Calculated properties

Q: What does r2SCAN give for Ba5(BO3)3F (Pnma) (at 300 K)?
A: The median mean free path Λ of thermal energy carriers is 11 nm, the v_median of heat-carrying phonons is 1.9 km s⁻¹ and the median relaxation time τ of the heat carriers is 6.4 ps.

Q: What does PBEsol+D3(BJ) give for ZnSiN2 (R3m)?
A: The average electron effective mass is 0.23 m_0.

Task: estimate the r2SCAN result for PbBiO2Cl (Cmcm).
Answer: B/G 2.20, speed of sound (longitudinal) 3.21 km s⁻¹, transverse speed of sound 1.71 km s⁻¹, mean sound velocity vm 1.91 km s⁻¹, θD 210 K and amorphous limit of the lattice thermal conductivity 0.50 W m-1 K-1

Task: estimate the HSE06 result for positive charge carriers (holes) in TlTbTe₂ (thallium terbium telluride) (R3̄m).
Answer: thermoelectric power at 900 K and a carrier density of 1e+18 cm⁻³ 417 uV/K, thermoelectric power at 900 K and a carrier density of 1e+19 cm⁻³ 246 uV/K and thermoelectric power at 900 K and a carrier density of 1e+20 cm⁻³ 98 uV/K

Q: What does r2SCAN give for La₂OC₂N₄ (C2/c)?
A: The 46 component of the elastic stiffness tensor in Voigt notation is 6.8 GPa.

Q: What does HSE06 give for germanium diselenide (Fdd2) (+3.6% [100]/[010] shear strain)?
A: The computed bandgap energy is 2.50 eV.
Experiment gives unstrained GeSe2 (P21/c) a band gap of 2.74 eV (at an unstated temperature).

Q: What does GW (G₀W₀@r2SCAN) give for AgCuIn₂S₄ (silver copper indium sulfide) (I4̄2m)?
A: The quasiparticle renormalization factor Z at the VBM is 0.65 and the quasiparticle weight at the conduction band minimum is 0.71.

Task: estimate the HSE06 result for Ni2Se (Cmcm) (+2% uniaxial strain along [001], other dimensions held).
Answer: computed bandgap energy 0.00 eV

Q: What does r2SCAN shifted to the HSE06 gap give for Ra₂RbAtO₆ (R3̄)?
A: The RI (long-wavelength limit) is 1.89, the high-frequency relative permittivity is 3.59, the optical constant n at 589 nm is 1.94, the Δn(λ → ∞) is 0.010, the birefringence (λ = 589 nm) is 0.012 and the V-number is 25.

Q: What does r2SCAN give for intermetallic HfAu₆Al (C2/m)?
A: The mean net atomic charge of Hf from Bader analysis is 1.94 e, the mean net atomic charge of Au from Bader analysis is -0.60 e and the mean net atomic charge of Al from Bader analysis is 1.68 e.

Q: What does HSE06 give for C₁₉H₁₅N₃OS (P2₁)?
A: The computed bandgap energy is 3.38 eV.

Q: What does an estimate of Ce³⁺'s light (PBEsol ΔSCF and a learned potential's force constants) give for Ba₅Sc₆O₁₄ (barium scandium oxide) (Cmc2₁) (site: Ba2)?
A: The estimated Stokes shift for trivalent cerium is 0.56 eV and the est. emission FWHM per band (Ce³⁺ doublet, 300 K) is 299 meV.

Task: estimate the r2SCAN result for intermetallic MgNb₂Ru₃ (P4/mmm).
Answer: ⟨V_Bader⟩(Mg) 5.4 Å^3, ⟨V_Bader⟩(Nb) 12.8 Å^3 and ⟨V_Bader⟩(Ru) 21.0 Å^3

Task: estimate the r2SCAN result for Pd₂SrSbAs (I4/mmm) (remark: metallic, and in good metals electrons carry most of the heat).
Answer: B/G 2.80, speed of sound (longitudinal) 4.12 km s⁻¹, transverse speed of sound 2.03 km s⁻¹, mean sound velocity vm 2.28 km s⁻¹, θD 242 K and amorphous limit of the lattice thermal conductivity 0.58 W m-1 K-1

Q: What does r2SCAN give for IrO2 (P42/mnm) (+3.38% shear strain between [100] and [001])?
A: The frequency of the lowest Γ-point optical mode (negative values denote imaginary frequencies) is 178.7 cm^-1.

Task: estimate the r2SCAN+rVV10 result for an orthorhombic InGaN₂(100) [wurtzite (11-20)]/cubic CaS(100) stack.
Answer: work per unit area to separate the interface into two free surfaces 1.95 J/m2, shortest film–substrate distance 2.36 angstrom and interfacial dipole 0.91 eV

Q: What does r2SCAN+rVV10 give for Ca6Bi3As (P21/c)?
A: The 44 component of the elastic stiffness tensor in Voigt notation is 16.6 GPa, the 55 component of the elastic stiffness tensor in Voigt notation is 10.8 GPa, the 66 component of the elastic stiffness tensor in Voigt notation is 17.6 GPa, the 15 component of the elastic stiffness tensor in Voigt notation is -1.0 GPa, the 25 component of the elastic stiffness tensor in Voigt notation is -3.2 GPa and the 35 component of the elastic stiffness tensor in Voigt notation is 1.2 GPa.

Task: estimate the r2SCAN result for SrCaGe (Pnma).
Answer: electron effective mass along b 0.13 m_0, conduction-band effective mass along c 0.60 m_0 and electron m* (∥ a) 0.83 m_0

Task: estimate the r2SCAN+U+rVV10 result for Sn2VO4 (P42/mbc).
Answer: crystal density 5.70 g/cm³

Task: estimate the HSE06 result for B incorporated on the Si site in Si₃₆.₃₆N₁₈.₁₈O₄₅.₄₅ glass (remark: this method failed its lab check in oxides; a learned potential made the glass; HSE06 spreads holes too much in silica; the carrier often lies away from the defect).
Answer: CTL standard deviation across sites, (0/-1), relative to E_VBM 0.50 eV

Q: What does LDA (VWN) give for intermetallic NiCo (Pm3̄m)?
A: The total magnetic moment per atom is 1.12 Bohr magnetons per atom.
In the lab, NiCo (alloy, Fm-3m) shows a saturation moment per atom of 1.235 μB (magnetic induction).

Task: estimate the r2SCAN result for La2NiPt3In2 (P3m1).
Answer: electronic density of states N(EF) with SO coupling 0.51 per eV per atom

Task: estimate the r2SCAN+rVV10 result for the (102̄) face of MgSb₂S₄ (C2/m).
Answer: surface formation energy 0.33 J/m2

Task: estimate the WC result for Li6SbAs (P4/mmm) (1 + 1 superlattice).
Answer: enthalpy of formation -0.67 eV per atom

Q: What does PBEsol give for RbK2F3 (Immm)?
A: The enthalpy of formation is -2.62 eV per atom.

Task: estimate the r2SCAN result for Ni2HfGe (Cmcm).
Answer: computed bandgap energy 0.00 eV

Task: estimate the r2SCAN, without spin-orbit coupling, over all directions result for AlScCO (P6₃mc).
Answer: average electron effective mass 0.65 m_0

Q: What does r2SCAN+rVV10 give for Im-3m Ta(110) on Pnma IrSi(010)?
A: The work per unit area to separate the interface into two free surfaces is 5.06 J/m2, the shortest film–substrate distance is 2.52 angstrom and the contact potential is -0.0544 eV.

Q: What does r2SCAN give for a neutral Ru vacancy in LaRu2Si2 (I4/mmm) (Ru-rich)?
A: The formation energy before geometry optimization is 2.84 eV and the ΔM_tot is 0.0 μB.

Q: What does r2SCAN+U give for Ni₃Mo₂O₁₁Te (C2/m)?
A: The rigidity modulus is 52.7 GPa, the E is 136 GPa, the Poisson's ratio ν is 0.29, the crystal density is 5.40 g/cm³, the inverse volume compressibility is 103 GPa and the elastic anisotropy index Aᵁ is 0.26.

Task: estimate the HSE06 result for Ge₂SeTe (R3̄m).
Answer: cell volume per atom 24.2 A^3/atom

Q: What does r2SCAN give for LuLaSi₂O₇ (C2) (constrained to the YLuSi₂O₇ lattice)?
A: The ε(0) is 10.8.